With r2SCAN, we obtain for Sc2AuSn (P2_1/m, #11) (remark: metallic, and in good metals electrons carry most of the heat) a bulk over shear modulus of 2.22, a longitudinal sound speed of 4.27 km/s, a transverse sound speed of 2.27 km/s, a mean sound speed of 2.53 km/s, a Debye temperature of 269 K and a minimum lattice thermal conductivity of 0.62 W/(m K).
Calculations on Pd2P2O7 (C2/m) with r2SCAN yield a bulk over shear modulus of 2.10, a longitudinal sound speed of 5.25 km/s, a transverse sound speed of 2.83 km/s, a mean sound speed of 3.16 km/s, a Debye temperature of 403 K and a minimum lattice thermal conductivity of 1.1 W/(m K).
Calculations on C14H10Li2O6 (P2_1/c, #14) with r2SCAN+rVV10 yield a bulk over shear modulus of 2.79, a longitudinal sound speed of 4.64 km/s, a transverse sound speed of 2.28 km/s, a mean sound speed of 2.56 km/s, a Debye temperature of 364 K and a minimum lattice thermal conductivity of 1.2 W/(m K).
Calculations on LaYIr2Ga2 (P-3m1) with r2SCAN (remark: metallic, and in good metals electrons carry most of the heat) yield a bulk over shear modulus of 4.52, a longitudinal sound speed of 3.78 km/s, a transverse sound speed of 1.56 km/s, a mean sound speed of 1.77 km/s, a Debye temperature of 191 K and a minimum lattice thermal conductivity of 0.51 W/(m K).
Calculations on MnTeSe (P3m1, #156) with r2SCAN+rVV10 (remark: metallic, and in good metals electrons carry most of the heat) yield a bulk over shear modulus of 2.38, a longitudinal sound speed of 3.12 km/s, a transverse sound speed of 1.62 km/s, a mean sound speed of 1.81 km/s, a Debye temperature of 188 K and a minimum lattice thermal conductivity of 0.43 W/(m K).
Calculations on La2Pd3Si (Pmm2, #25) with r2SCAN (remark: metallic, and in good metals electrons carry most of the heat) yield a bulk over shear modulus of 4.39, a longitudinal sound speed of 3.87 km/s, a transverse sound speed of 1.62 km/s, a mean sound speed of 1.83 km/s, a Debye temperature of 193 K and a minimum lattice thermal conductivity of 0.50 W/(m K).
With r2SCAN, we obtain for TiRhPt2 (P4/mmm, #123) (remark: metallic, and in good metals electrons carry most of the heat) a bulk over shear modulus of 1.94, a longitudinal sound speed of 5.35 km/s, a transverse sound speed of 2.96 km/s, a mean sound speed of 3.30 km/s, a Debye temperature of 402 K and a minimum lattice thermal conductivity of 1.0 W/(m K).
Calculations on PdAuS2 (R-3m, #166) with r2SCAN (remark: metallic, and in good metals electrons carry most of the heat) yield a bulk over shear modulus of 6.82, a longitudinal sound speed of 3.68 km/s, a transverse sound speed of 1.29 km/s, a mean sound speed of 1.46 km/s, a Debye temperature of 160 K and a minimum lattice thermal conductivity of 0.47 W/(m K).
With r2SCAN+rVV10, we obtain for AgScZrSe4 (Imma, #74) a bulk over shear modulus of 3.60, a longitudinal sound speed of 4.17 km/s, a transverse sound speed of 1.88 km/s, a mean sound speed of 2.12 km/s, a Debye temperature of 216 K and a minimum lattice thermal conductivity of 0.52 W/(m K).
Calculations on LaIrSi3 (I4mm, #107) with r2SCAN (remark: metallic, and in good metals electrons carry most of the heat) yield a bulk over shear modulus of 1.79, a longitudinal sound speed of 5.45 km/s, a transverse sound speed of 3.08 km/s, a mean sound speed of 3.43 km/s, a Debye temperature of 389 K and a minimum lattice thermal conductivity of 0.94 W/(m K). As measured, it has a Debye temperature of 385 K (BaNiSn3-type tetragonal, ceramic, calorimetric, low-temperature heat capacity fit).
Calculations on Sc2Cu3Al (P63/mmc) with r2SCAN (remark: metallic, and in good metals electrons carry most of the heat) yield a bulk over shear modulus of 1.96, a longitudinal sound speed of 5.81 km/s, a transverse sound speed of 3.20 km/s, a mean sound speed of 3.57 km/s, a Debye temperature of 427 K and a minimum lattice thermal conductivity of 1.1 W/(m K).
Calculations on HgBeTe2 (Cm) with r2SCAN+rVV10 yield a bulk over shear modulus of 2.14, a longitudinal sound speed of 3.45 km/s, a transverse sound speed of 1.85 km/s, a mean sound speed of 2.06 km/s, a Debye temperature of 203 K and a minimum lattice thermal conductivity of 0.43 W/(m K).